Simulation summary

Within r2SCAN with spin–orbit coupling, holes in Ca4P2Se in Fd-3m is found to have a S at carrier concentration 1e+18 cm⁻³ and T = 300 K of 826 μV K⁻¹, a S at carrier concentration 1e+19 cm⁻³ and T = 300 K of 628 μV K⁻¹, a S at carrier concentration 1e+20 cm⁻³ and T = 300 K of 429 μV K⁻¹ and a S at carrier concentration 1e+21 cm⁻³ and T = 300 K of 228 μV K⁻¹.

Within r2SCAN meta-GGA, Ca2AuSi3 in Fmmm is found to have a dNN(Si–Si) of 2.32 Å, a nearest-neighbour bond length d(Au–Si) of 2.41 Å, a nearest-neighbour bond length d(Ca–Si) of 3.18 Å and a nearest-neighbour bond length d(Ca–Au) of 3.22 Å.

Within r2SCAN meta-GGA, the Ba-Mg-Au compound BaMg5Au3 in Cmcm, #63 (remark: metallic, and in good metals electrons carry most of the heat) is found to have a ratio of bulk modulus to shear modulus of 2.83, a longitudinal wave speed cL of 3.41 km s⁻¹, a S-wave velocity VS of 1.67 km s⁻¹, a vm of 1.88 km s⁻¹, a T_Debye of 195 K and a minimum lattice contribution to the thermal conductivity of 0.46 W/(m K).

ZnGaAsS in R3m was studied in r2SCAN meta-GGA, where its band center of the strongest IR absorption equals 241 cm^-1, its IR intensity of the most intense mode equals 375 km/mol, its total IR intensity equals 1065 km/mol and its frequency of the highest polar LO mode equals 350 cm^-1.

the potassium protactinium neptunium sulfide K4PaNp3S8 in R-3m, #166 was studied in r2SCAN+rVV10, where its g(EF) equals 0.28 per eV per atom.

the cobalt titanium tungsten oxide CoTiWO6 in P-31c, #163 was studied in r2SCAN+U, where its O 2p orbital occupancy per atom equals 4.9 and its band center ε_2p − E_VBM of occupied O states equals -2.93 eV.

Within AM05, MoPdCoNiGe2 in P4mm, #99 ((2+2) SL) (remark: doubtful: it includes the strain energy of another functional's geometry) is found to have a formation energy from the elements of -0.26 eV atom⁻¹.

Within r2SCAN meta-GGA, FePt2Au in P4/mmm is found to have a μ_0M_s of 0.78 T and a spin polarisation P(EF) of -35 %.

Within r2SCAN with HSE06 band edges, O_i in tellurium dioxide in Fdd2, #43 (at the allowed chemical potentials that minimize its formation energy) (remark: further charges may be stable) is found to have a formation energy (charge 0, Fermi level at VBM) of 1.99 eV and a formation energy (charge -2, Fermi level at VBM) of 6.45 eV.

Within DD-RSH-CAM, O vacancy in AlTaO4 in C2/m (site 4i at 0.14 0 0.03) (remark: further charges may be stable) is found to have an ε(+2/+1) − Ev of 5.19 eV, an Ec − ε(+2/+1) of 2.28 eV, an ε(+1/0) − Ev of 5.48 eV, an Ec − ε(+1/0) of 1.99 eV, an ε(0/-1) − Ev of 6.14 eV and an Ec − ε(0/-1) of 1.33 eV.

Y8GaGe3Se4 in R-3m, #166 was studied in r2SCAN+rVV10, where its real part of the dielectric function at 633 nm equals 3.6 and its dielectric loss factor ε″ at 633 nm wavelength equals 8.9.

Within r2SCAN meta-GGA, Sr4SnTe5 in I4/mmm (-0.75% uniaxial strain along [001]) is found to have an energy relative to the unstrained structure of 0.559 meV/atom and a uniaxial stress (tension positive) of -0.660 GPa.

Within rVV10, Re3MoSe2Te6 in P3m1, #156 is found to have a volume per atom of 25.5 A^3/atom.

Within r2SCAN with spin–orbit coupling, bismuth oxysulfide in P-3m1, #164 is found to have a relaxation-time-normalized electrical conductivity of the undoped crystal parallel to the a axis at 900 K of 0.0017 ×10¹⁸ per Ω m s and an undoped conductivity σ along lattice vector c divided by scattering time τ at 900 K of 0.0018 ×10¹⁸ per Ω m s.

Within PBE0, Ba7SrCaSi12O15(CN2)6N8 in P1 is found to have a computed Eg (direct) of 5.83 eV, a computed E_gap with SO coupling of 5.73 eV, a ρ of 3.58 g/cm^3 and an E_compound − E_competing phases of 27 meV/atom.

Within DD-RSH-CAM with spin-orbit coupling, W2TeSe3 in P-6m2 is found to have a computed excess of the smallest direct bandgap over the fundamental bandgap at the DD-RSH-CAM level of 0.00 eV.

Within r2SCAN meta-GGA, the barium tin vanadium oxide BaSnV2O8 in C2/m, #12 is found to have a volume per atom of 15.9 A^3/atom.

Fe(SeO4)F in C2/c (at 300 K) was studied in r2SCAN+U, where its a-axis lattice thermal conductivity of a single 100 nm grain equals 3.7 W/(m K), its lattice contribution to the thermal conductivity along b within one grain of size 100 nm equals 1.6 W/(m K) and its grain-interior phonon thermal conductivity parallel to c at 100 nm grain size equals 3.8 W/(m K).

Measurements on N2 (Pa-3) at ambient pressure find a highest zone-centre phonon of 2328 cm⁻¹ (Raman). Within HSE06+D3(BJ), nitrogen in C2/c, #15 (P = 2 GPa) (remark: without LO-TO splitting) is found to have an ω_max(Γ) of 2563 cm^-1.

Within HSE06 with spin–orbit coupling, the junction between Ga0.5625Al0.4375N and Ga0.1875Al0.8125N (substrate: AlN(0001)) (remark: this method failed a lab check: barrier for holes) is found to have a valence band offset Ev(first layer) − Ev(second layer) of 0.393 eV.

Within r2SCAN meta-GGA, the Cr-Pd compound CrPd in Pnma, #62 is found to have a magnetic moment per atom of 0.00 μB per atom.

As measured, CeO2 (Fm-3m) has a formation enthalpy of -258.8 kcal/mol, or -3.7409 eV/atom (cerianite). Within BEEF-vdW, ceria (CeO2) is found to have a formation energy from the elements of -3.41 eV atom⁻¹.

Within DFT (PBEsol), the Ti-Mo-Al compound Ti3MoAl2 in P4/mmm, #123 is found to have a bulk modulus of 134 GPa.

a (110)-oriented Ga2SiSe surface in I-42d, #122 (6.0 Å slab) was studied in HISS, where its surface electron affinity (EA) equals 4.63 eV.

Hf3Pd4Bi4 in I-42m was studied in r2SCAN meta-GGA, where its ⟨V_Bader⟩(Hf) equals 15.9 Å3, its ⟨V_Bader⟩(Pd) equals 23.4 Å3 and its ⟨V_Bader⟩(Bi) equals 30.8 Å3.

Within r2SCAN meta-GGA, CaMgAu in P4/nmm is found to have a D(EF) with spin-orbit interaction of 0.55 per eV per atom.

the calcium titanium tin fluoride Ca3Ti8SnF40 in Cm, #8 was studied in PBE0, where its ρ equals 2.73 g/cm^3.

The (0001) surface of NdCu4Be in P-6m2 was studied in r2SCAN meta-GGA, where its specific surface energy equals 1.46 J m-2.

the rhodium platinum germanide Rh2PtGe in Cmcm, #63 was studied in r2SCAN meta-GGA, where its nearest-neighbour bond length d(Rh–Ge) equals 2.47 Å and its nearest-neighbour bond length d(Pt–Ge) equals 2.63 Å.

Ag3Sn2Ge3P6 in I-43m, #217 was studied in GW (G0W0 from r2SCAN), where its computed Eg (direct) equals 0.60 eV, its renormalisation factor Z at the valence-band maximum equals 0.76, its Z_CBM equals 0.77, its computed E_gap with SO coupling equals 0.56 eV and its computed Eg^dir (with SOC) equals 0.59 eV.

Within r2SCAN meta-GGA, Sc4SbS3 in P6_3/mmc, #194 is found to have a real part of the dielectric function at 633 nm of -4.1 and a dielectric loss factor ε″ at 633 nm wavelength of 6.3.

a (211)-oriented A-site-ordered perovskite SrCu3Ru4O12 surface (O-terminated, with O beneath) was studied in r2SCAN meta-GGA, where its work function φ equals 4.18 eV.